compound, space group, system, method, remark, calculated E_gap [eV], experiment
CdCl2-type CoCl2, "R-3m, No. 166", -, mTASK, -, 2.5, "optical gap 3.35 eV (single crystal, charge-transfer absorption edge)"
Rb3ThSbO6, R-3c, -, HSE06, -, 3.7, -
rhombohedral Bi, R-3m, +0.75% uniaxial strain along [11-20], HSE06, -, 0.0, "unstrained Bi (R-3m): smallest direct gap 0.01 eV (semimetal, gap at L point, approximate)"
Zn4SbP3I4, "Cm, No. 8", -, r²SCAN+D3(BJ), doubtful: the gap is so narrow that the bands may be crossed or inverted, 0.1, -
La5YSnSiC2, "Immm, No. 71", -, HSE06, -, 0.0, -
Rb2AuH5, "I4mm, No. 107", "(001) biaxial strain, ε_∥ = +3.6%, ε_⊥ = 0", WC, -, 2.0, -
C7H4N4S, "P21/c, No. 14", -, HSE06, -, 3.6, -
wolframite-type ScNbO4, "P2/c, No. 13", -, r²SCAN, -, 4.0, "band gap 4.8 eV (monoclinic wolframite-type, powder, UV-vis diffuse reflectance)"
CuSiBiS, "R3m, No. 160", -, LDA, -, 0.0, -
KSb5S8, "Pc, No. 7", geometry from r2SCAN plus rVV10 nonlocal correlation, LC-ωPBE, -, 6.5, optical gap 1.82 eV (crystalline)
CdI2-type SnSe2, -, -, DD-r²SCANH, -, 1.6, "band gap 1.0 eV (1T layered hexagonal (trigonal), optical absorption)"
Ba8Au3Zn, "R-3m, No. 166", -, r²SCAN+rVV10, -, 0.0, -
Sr2Mg6Sn3, P-62m, -, r²SCAN, -, 0.0, -
ordered MoGe0.5Si1.5(110) slab, "P4mm, No. 99", film thickness 6.8 Å, PBEsol, -, 0.0, -
MoIrGeSi, "Cmmm, No. 65", -, PBEsol+DMFT, -, 0.0, -
Ba4PbO5, "I4/m, No. 87", -, PBEsol, -, 2.1, -
wolframite-type GaTaO4, P2/c, -, DD-RSH-CAM, -, 6.4, "band gap 4.61 eV (powder, diffuse reflectance)"
MgTiRhAl, "F-43m, No. 216", -, evGW0@r²SCAN, -, 1.2, -
CaNiO3, "R-3c, No. 167", -, HSE06, -, 0.0, -
Cs3TlFe2Cl8, "C2, No. 5", -, r²SCAN+U+rVV10, -, 3.0, -
Ra3Pb(SO4)4, Pm, -, r²SCAN, -, 5.5, -
VIr2Te3Se3, "Cm, No. 8", -, PBEsol+DMFT, -, 0.0, -
MgNbNi2, "Fm-3m, No. 225", -, PBEsol, -, 0.0, -
V2Cu3Ni3, "Pmmm, No. 47", -, PBEsol+SOC, -, 0.0, -